DFT results

Calculations on Li3Y3AgCuZn in P-6 with PET-OMat-S (machine-learned potential) (remark: without LO-TO splitting) yield a highest phonon wavenumber at q = 0 (without LO–TO splitting) of 349 1/cm.
With LDA, we obtain for Ca2PdO4 in Cmmm (remark: without LO-TO splitting) a highest phonon wavenumber at q = 0 (without LO–TO splitting) of 549 1/cm.
Calculations on In2S3 (indium sulfide) in R-3c (pressurized to 4 GPa) with HSE06 (remark: without LO-TO splitting) yield a highest phonon wavenumber at q = 0 (without LO–TO splitting) of 369 1/cm. Experimentally, In2S3 (beta, I41/amd) at ambient pressure has a highest zone-centre phonon of 368 cm⁻¹ (300 K, Raman).
With MACE-MPA-0 (machine-learned potential), we obtain for CGe2Si5 in P3m1 (+1.5% [11-20]/[1-100] shear strain) (remark: without LO-TO splitting) a highest phonon wavenumber at q = 0 (without LO–TO splitting) of 474 1/cm.
Calculations on Mg6GeO8 in Fm-3m (at 3 GPa) with r²SCAN (remark: without LO-TO splitting) yield a highest phonon wavenumber at q = 0 (without LO–TO splitting) of 639 1/cm.
With PBEsol, we obtain for LaPbSbO6 in P312 (under biaxial strain of +2% in the (11-20) plane, other dimensions fixed) (remark: without LO-TO splitting) a highest phonon wavenumber at q = 0 (without LO–TO splitting) of 608 1/cm.
Calculations on Cu2RhAl3 intermetallic in P4/mmm with PBEsol (remark: without LO-TO splitting) yield a highest phonon wavenumber at q = 0 (without LO–TO splitting) of 352 1/cm.
Calculations on Tl2MoO4 (thallium molybdenum oxide) in C2 with r²SCAN (remark: without LO-TO splitting) yield a highest phonon wavenumber at q = 0 (without LO–TO splitting) of 897 1/cm.